Np2BaRb2S7 in I4/mmm was studied in HSE06, where its calculated band gap E_g equals 1.16 eV.

Within HSE06, Bi2LaFr3O6 in P-3m1 is found to have a calculated band gap E_g of 3.91 eV.

Cr3CoNa3O8 in R-3m was studied in HSE06, where its calculated band gap E_g equals 2.12 eV.

Within r2SCAN+rVV10, C28H32ClCuN8S4 in I-4 is found to have a calculated band gap E_g of 2.72 eV.

Within HSE06, NiK4F6 in R-3c is found to have a calculated band gap E_g of 6.51 eV.

Re3P in I-4 was studied in HSE06, where its calculated band gap E_g equals 0.00 eV.

Ce3CCl5 in C2/c was studied in HSE06, where its calculated band gap E_g equals 3.22 eV.

Within HSE06, Ni11Zn2O13 in Immm is found to have a calculated band gap E_g of 4.14 eV.

TiAs2S6 in R3 ((0001)-plane biaxial strain: +1.5%) was studied in r2SCANh+SOC, where its calculated band gap E_g equals 2.16 eV.

PuUK2S4 in P2/m was studied in HSE06, where its calculated band gap E_g equals 0.57 eV.

NaRbTeO4 in P63 was studied in r²SCAN, where its calculated band gap E_g equals 3.45 eV.

Sn3V2Sc4C3 in C2/c was studied in r²SCAN, where its calculated band gap E_g equals 0.00 eV.

Within r2SCAN+U, U2Ca4O9 in P-3c1 is found to have a calculated band gap E_g of 2.21 eV.

Within N12-SX, cadmium hafnate in R-3 is found to have a calculated band gap E_g of 4.74 eV.

Within r²SCAN, Mg2NiTi5N8 in C2/m is found to have a calculated band gap E_g of 0.00 eV.

The (100) surface of ScAlGe in P4/nmm (11.6 Å film) was studied in r2SCAN+SOC, where its calculated band gap E_g equals 0.00 eV.

Within B3LYP, Cd4As2Br3 in Pa-3 (based on the r²SCAN-rVV10 crystal structure) is found to have a calculated band gap E_g of 2.16 eV.

Within HSE06, Sn2Sb2Te4Se in Cm is found to have a calculated band gap E_g of 0.00 eV.

Within r²SCAN, Bi4Nb2O11 in P-1 is found to have a calculated band gap E_g of 2.69 eV.

Ni2BaN4 in Cmmm was studied in r²SCAN, where its calculated band gap E_g equals 0.00 eV.

rubidium orthovanadate in P213 was studied in HSE06, where its calculated band gap E_g equals 5.68 eV.

YSbSe4 in Pmn21 was studied in HSE06+D3, where its calculated band gap E_g equals 1.44 eV.

Within HSE06, Cu3TlS2 in C2/m is found to have a calculated band gap E_g of 1.14 eV.

GdNa3Br6 in P21/c was studied in HSE06, where its calculated band gap E_g equals 5.28 eV.

ScW5 in Cmmm was studied in r²SCAN, where its calculated band gap E_g equals 0.00 eV.

Within r²SCAN, ZnAlInTiO6 in R3 is found to have a calculated band gap E_g of 3.34 eV.

Within HSE06, GaIn5P4Sb2 in Pmm2 ((010)-plane biaxial strain: +0.8%) is found to have a calculated band gap E_g of 0.46 eV.

Within PBEsol, PtLi in Pmmn (on the lattice of PtPd) is found to have a calculated band gap E_g of 0.00 eV.

strontium scandate in Pnma was studied in HSE06, where its calculated band gap E_g equals 5.17 eV.

MoLa2O6 in I-42m was studied in GW (G0W0@r2SCAN), where its calculated band gap E_g equals 5.82 eV. Experiment gives MoLa2O6 (I-42m) a band gap of 3.65 eV (powder, absorption edge from reflection spectrum).

CuPO4 in Cc was studied in HSE06, where its calculated band gap E_g equals 2.14 eV.

Zn2Mg2S3O in Cm was studied in HSE06, where its calculated band gap E_g equals 2.56 eV.